Simulation summary

Formula & Space group & Case & experimental value & Functional & Volume [Å³/atom] \\
\hline
Ba$_6$Pt$_5$O$_{15}$ & R32 & - & - & r2SCAN & 15.7 \\
Fe3Pt2PdNi6 & Pmm2 & - & - & MACE-MPA-0 (machine-learned potential) & 12.5 \\
PdO2F5 & P1 & +2.4% uniaxial strain along [001] & - & rev-vdW-DF2 & 12.7 \\
Hf$_2$GeN$_4$ & Fd$\bar{3}$m & - & - & r2SCAN & 12.2 \\
ThCdNAs & R-3m & +0.75% uniaxial strain along [11-20] & - & SevenNet-0+D3(BJ) (machine-learned potential) & 20.5 \\
ordered In$_{0.6}$Al$_{0.4}$P$_{0.4}$As$_{0.6}$ & R3m & - & - & OFR2 & 24.8 \\
SrLa$_3$Cu$_4$O$_{10}$ & Pm & - & - & r2SCAN & 12.3 \\
LaCu2Sn2 & P4/nmm & - & volume 20.94 Å³/atom (diffraction) & r2SCAN & 21.5 \\
Li$_3$Au & Fm$\bar{3}$m & - & volume 15.64 Å³/atom (diffraction) & r2SCAN & 15.3 \\
RbSb(SO$_4$)F$_2$ & Pna2$_1$ & - & volume 15.97 Å³/atom (diffraction) & r2SCAN & 16.1 \\
Al4SnO8 & C2/m & - & - & r2SCAN & 10.4 \\
C8H16I4O4U & P21/c & - & - & r²SCAN+rVV10 & 14.1 \\
Tl3SeO4F & I4/mcm & +1.2% uniaxial strain along [001] & - & CHGNet 0.3.0 (machine-learned potential) & 20.3 \\
NaBi$_3$O$_2$(PO$_4$)$_2$ & P1 & - & - & r2SCAN & 14.1 \\
Mg$_2$Ir$_5$AlSi$_2$ & P4/mbm & - & - & r2SCAN & 14.7 \\
ZrMoO$_5$ & C2/c & - & - & r2SCAN & 16.5 \\
V12Ge3P & Pmmm & - & - & r2SCAN & 13.0 \\
trigonal Fr2I6Th & P-3m1 & - & - & PET-MAD-S 1.6+D3(BJ) (machine-learned potential) & 49.0 \\
V6AgAu & Pm-3 & - & - & SG4 & 13.9 \\
ZrTiSb & P4/nmm & - & - & r2SCAN & 20.6 \\
Y$_8$SiSe$_4$S$_3$ & R$\bar{3}$m & - & - & r2SCAN & 23.1 \\
NaInO$_2$ (sodium indate) & R$\bar{3}$m & - & - & r²SCAN+rVV10 & 12.2 \\
Ca$_4$Pt$_3$Ge & Pmm2 & - & - & r2SCAN & 23.8 \\
Sc$_3$BSn & Pm$\bar{3}$m & - & volume 19.10 Å³/atom (diffraction) & rMS-RPBEl & 20.6 \\